Calculated properties

At the r2SCAN+rVV10 level, chalcopyrite zinc tin diarsenide shows an electron density-of-states effective mass of 0.03 mₑ, a lightest principal electron mass of 0.03 mₑ, a maximum directional electron effective mass of 0.04 mₑ, a splitting between the lowest and next conduction bands at the conduction band minimum of 1.05 eV, a hole DOS mass of 1.17 mₑ and a m_h* along the lightest direction of 0.36 mₑ. Measurements on it find a hole mass of 0.43 m_e (single crystal, 296 K, Seebeck and Hall data). According to PBEsol, ScAuGe (P63mc) (-1% biaxial strain in the (0001) plane) has a V/N of 18.0 A^3/atom. In the lab, unstrained ScAuGe (P63mc) shows a volume of 18.34 Å³/atom (diffraction). At the r2SCAN level, BaZn (Pm-3m) shows an enthalpy of formation of -0.16 eV per atom. According to r2SCAN, Ta3CAs2 (P63/mmc) has a r2SCAN resistivity of a square wire of width 8 nm at 300 K of 49.0 uOhm cm. At the r2SCAN level, YBeSi (I41md) shows a ρ of 3.98 g/cm3, a cohesive energy of 4.88 eV per atom and a N(E_F) of 0.39 per eV per atom. According to PBEsol, LiCoTe2 (R-3m) has a V/N of 20.6 A^3/atom. According to GW (G₀W₀@PBE), ordered In0.5Ga0.5P (P3m1) (+3.6% uniaxial strain along [0001]) has a computed VBM–CBM gap of 1.14 eV. In the lab, unstrained In0.5Ga0.5P (alloy, F-43m) shows a band gap of 1.9 eV (295 K). At the LDA level, rock-salt indium mononitride (Fm-3m) shows a V/N of 12.4 A^3/atom. When InN (P63mc) is measured, the volume is 15.39 Å³/atom (diffraction).